DFT results

CdS (space group Cmc21) by DFT-PBEsol → elastic Debye temperature 216.5 K; vs observed: CdS (wurtzite, P63mc): Debye temperature = 219 K (0 K)
trigonal HgMgSe2 (space group P3m1) by DFT-PBEsol → volume 27.6 Å³/atom
orthorhombic InGaBP3 (space group Imm2) by PET-OMat-S (machine-learned potential) → lowest optical phonon at the zone centre (negative if imaginary) 71.08 cm⁻¹
monoclinic Rb2TcI6 (space group P2_1/c) by r²SCAN+rVV10 → largest atomic moment 2.37 μB, magnetisation 0.00 T, lead of parallel spins over the best other order -11 meV per magnetic atom
CsCl-type RuSi (space group Pm-3m) by PET-OMAD-S (machine-learned potential) (remark: without LO-TO splitting) → highest zone-center phonon frequency 241 cm-1
rhombohedral TiNi2ZnSb2 (space group R3m) by DFT-r2SCAN → net magnetic moment 0.00 μB/atom
tetragonal Hf2MnFe (space group P4/mmm) by DFT-r2SCAN → formation energy -0.07 eV/atom
alpha-Ta2C (space group P-3m1), +2% uniaxial strain along [0001] by DFT-r2SCAN → resistivity from phonons at 300 K (in the basal plane) 16.89 μΩ cm, resistivity from phonons at 300 K (along c) 14.01 μΩ cm, electron-phonon coupling constant λ 0.210, electrons' mean free path at 300 K 16.32 nm; vs observed: unstrained Ta2C (P-3m1): resistivity = 49 μΩ cm (293 K)
rhombohedral CdZnO2 (space group R3m) by DFT-PBE (remark: doubtful: so small a gap may close between the k-points) → calculated band gap 0.03 eV
trigonal BaAlGeH (space group P3m1) by DFT-PBEsol → bulk modulus 51 GPa
tetragonal AlB2N3 (space group I-4m2), (001) in-plane biaxial strain of -0.8% by revPBE → calculated smallest direct gap 3.662 eV
LaPtSb (space group P63mc) by DFT-PBE → calculated band gap 0.00 eV
tetragonal SrIn4 (space group I4/mmm) by DFT-r2SCAN → density 6.22 g/cm³, cohesive energy 2.69 eV/atom, states at Fermi level 0.178 per eV per atom
trigonal Sn12As2P7 (space group P3m1) by DFT-r2SCAN → formation energy 0.01 eV/atom
orthorhombic MnNi2P (space group Cmcm) by r²SCAN+rVV10 → formation energy -0.48 eV/atom
cubic LiSiB (space group F-43m) by DFT-r2SCAN → ratio of the best direction's lattice thermal conductivity to the worst's at 300 K by the Boltzmann equation in r2SCAN 1.00, lattice thermal conductivity in its worst direction at 300 K by the Boltzmann equation in r2SCAN 44.47 W/(m K), mean width of the phonons, as a share of their frequency, at 300 K by the Boltzmann equation in r2SCAN 0.9 %, lattice thermal conductivity in its best direction at 300 K by the Boltzmann equation in r2SCAN 44.47 W/(m K), free path beyond which half of the heat is carried at 300 K by the Boltzmann equation in r2SCAN 82.0 nm, mean lattice thermal conductivity with one isotope of each element at 300 K by the Boltzmann equation in r2SCAN 47.79 W/(m K)
smithsonite (ZnCO3) (space group R-3c) by PBE+D3(BJ) → mean electron effective mass 0.69 m_e
tetragonal HfSiC2 (space group P-4m2) by PET-MAD-S 1.6 (machine-learned potential) → elastic constant C44 63.43 GPa, Poisson's ratio (Hill average) 0.338, longitudinal speed of sound in a polycrystal 5.826 km/s, transverse speed of sound in a polycrystal 2.882 km/s, elastic Debye temperature 411.2 K
cubic BN (space group F-43m) by DFT-PBEsol → hole mass (harmonic mean over directions) 0.518 m_e, shear modulus (Hill average) 388.2 GPa, Young's modulus (Hill average) 872.0 GPa, elastic constant C11 792.2 GPa, elastic constant C12 182.2 GPa; vs observed: shear modulus = 405 GPa (cubic, polycrystal, 298 K, binderless sintered, grain size 2-12 um), Young's modulus = 900 GPa (cubic), C11 = 820 GPa, C12 = 190 GPa
NaCl-type ScP by DFT-r2SCAN → density of states within about 0.2 eV of the Fermi level 0.104 states/eV per atom, Drude plasma energy (mean over directions) 2.680 eV, resistivity times mean free path, ρλ (mean over directions) 49.82 10⁻¹⁶ Ω m²
monoclinic Li2CrVO4 (space group P2/m), start: r²SCAN by G0W0 from r²SCAN → band gap by G0W0 from r2SCAN 1.32 eV, least direct gap within one spin by G0W0 from r2SCAN 1.55 eV, splitting of the conduction edge between the spins by G0W0 from r2SCAN 0.82 eV, splitting of the valence edge between the spins by G0W0 from r2SCAN 0.98 eV
hexagonal Li10AgN3 (space group P-6m2) by r²SCAN+rVV10 → net magnetic moment 0.00 μB/atom
rhombohedral Tl3SbS3 (space group R3m) by DFT-r2SCAN → electronic permittivity 10.38
tetragonal CaPdAs (space group I4_1md) by DFT-PBEsol → net magnetic moment 0.00 μB/atom
trigonal ZnSiN2 (space group P3m1), (10-10) in-plane biaxial strain of +1% by DFT-HSE06 → calculated band gap 1.93 eV
tetragonal Sr2SiP4 (space group I-42d) by r²SCAN, averaged at 300 K → mean hole mass 1.445 mₑ
1T-SnS2 by DFT (LDA) → lowest optical phonon at the zone centre (negative if imaginary) 204.6 cm⁻¹
tetragonal UCuPO (space group P4/nmm) by DFT-r2SCAN → density 9.76 g/cm³, cohesive energy 5.76 eV/atom, states at Fermi level 0.103 per eV per atom
tetragonal PtBe2 (space group I4/mmm) by DFT-PBE → density 11.18 g/cm³, energy above competing phases 86 meV/atom, cohesive energy 4.84 eV/atom, states at Fermi level 0.44 per eV per atom
cubic NaLiF2 (space group Fd-3m) by DFT-r2SCAN → density 2.82 g/cm³, energy above competing phases 41 meV/atom, cohesive energy 4.12 eV/atom
trigonal MgZnTe2 (space group P3m1) by PET-OMAD-S (machine-learned potential) → shear modulus (Hill average) 15.33 GPa, Young's modulus (Hill average) 40.88 GPa, elastic constant C11 61.47 GPa, elastic constant C12 31.99 GPa, elastic constant C13 26.06 GPa, elastic constant C33 76.82 GPa
orthorhombic DyNiB4 (space group Cmmm) by DFT-PBE → density 7.58 g/cm³, energy above competing phases 47 meV/atom, states at Fermi level 0.35 per eV per atom